Simulation summary

compound & symmetry & system & theory & remark & result & experiment \\
\hline
Ba3PCl3 & Pm-3m & - & BEEF-vdW & - & calculated minimum direct band gap 1.160 eV & - \\
BiLi$_2$SbSe$_4$ & P2/m & - & GW (G₀W₀@HSE06) & - & calculated minimum direct band gap 1.497 eV & - \\
c-BP & - & shear strain of +3% between the [110] and [001] directions & r2SCAN+D4 & - & calculated minimum direct band gap 3.249 eV & BP (F-43m): smallest direct gap 4.25 eV (film, photo- and electroreflectance) \\
B$_8$P$_6$SbAs & Amm2 & under uniaxial strain of -1.2% in the [001] direction & GW (G₀W₀@r2SCAN) & - & calculated minimum direct band gap 1.772 eV & - \\
Ag$_2$GeSiTe$_4$ & Fmm2 & - & rMS-RPBEl & doubtful: the gap is so narrow that the bands may be crossed or inverted & calculated minimum direct band gap 0.087 eV & - \\
MgCa2F6 & P-31m & - & DD-RSH-CAM & - & calculated minimum direct band gap 13.45 eV & - \\
Ge$_2$S$_3$Se & Pm & - & HSE06+D3(BJ) & - & calculated minimum direct band gap 1.072 eV & - \\
N & P4$_2$/mnm & at 4 GPa & DD-PBE0 & - & calculated minimum direct band gap 12.36 eV & N2 (Pa-3): optical gap 8.5 eV (film, 6 K, VUV absorption) \\
AlIn3P2AsSb & P1 & +2% uniaxial strain along [010], other dimensions held & PBEsol+D3 & - & calculated minimum direct band gap 0.303 eV & - \\
AlGa$_4$N$_3$P$_2$(100) slab & C2 & 7.7-Å-thick slab & HISS & doubtful: the cells may differ in a second way, such as a distortion that only some of them made, so their differences needn't come from the stated change & calculated minimum direct band gap 1.959 eV & - \\
Cd4Hg2SeSTe4 & C222 & -0.5% biaxial strain in the (001) plane & HSE06 hybrid DFT & - & calculated minimum direct band gap 0.759 eV; energy difference ΔE with respect to the unstrained lattice 0.281 meV per atom; average in-plane normal stress (+ tensile, − compressive) -0.223 GPa & - \\
MgCa$_2$SbAs & Cmc2$_1$ & - & HSE06 hybrid DFT & - & calculated minimum direct band gap 1.562 eV & - \\
Sn$_4$TiS$_5$Se$_5$ & Cm & 2D sheet, 1L & r2SCAN+rVV10 & - & calculated minimum direct band gap 0.885 eV & - \\
CdLa$_2$S$_4$ & Fd$\bar{3}$m & - & HSE06 hybrid DFT & - & calculated minimum direct band gap 1.931 eV & CdLa2S4 (Th3P4 type, I-43d): band gap 2.6 eV \\
LaMgNO(100) slab & Pca2$_1$ & 14.2-Å-thick slab & HISS & - & calculated minimum direct band gap 2.860 eV & - \\
GeBr$_3$ & R$\bar{3}$ & constrained to the SiBr$_3$ lattice & PBEsol+D3 & - & calculated minimum direct band gap 2.347 eV & - \\
HgBeGe$_2$P$_4$ & I$\bar{4}$ & - & GW (G₀W₀@PBE) & - & calculated minimum direct band gap 1.773 eV & - \\
Mg$_2$BaS$_3$ & Immm & - & BLYP & - & calculated minimum direct band gap 2.575 eV & - \\
rock-salt CaO & Fm-3m & -1.2% uniaxial strain along [110] & PBE0 & - & calculated minimum direct band gap 6.440 eV & unstrained CaO (NaCl structure, Fm-3m): smallest direct gap 6.88 eV (2 K, at X) \\
24R-SiC & R3m & - & HSE06 hybrid DFT & - & calculated minimum direct band gap 3.838 eV & SiC (cubic, F-43m): smallest direct gap 6.0 eV (300 K) \\
Ag$_2$Sr$_2$AsPO$_8$ & Amm2 & - & vdW-DF-C09 & - & calculated minimum direct band gap 2.349 eV & - \\
HgCa$_2$SSe$_2$ & Cmc2$_1$ & - & HSE06 hybrid DFT & - & calculated minimum direct band gap 2.493 eV & - \\
SnTiO$_4$ & P2$_1$2$_1$2$_1$ & - & HSE06 hybrid DFT & - & calculated minimum direct band gap 4.417 eV & - \\
Mg2Cd3S5 & I-4m2 & - & r2SCAN meta-GGA & - & calculated minimum direct band gap 2.342 eV & - \\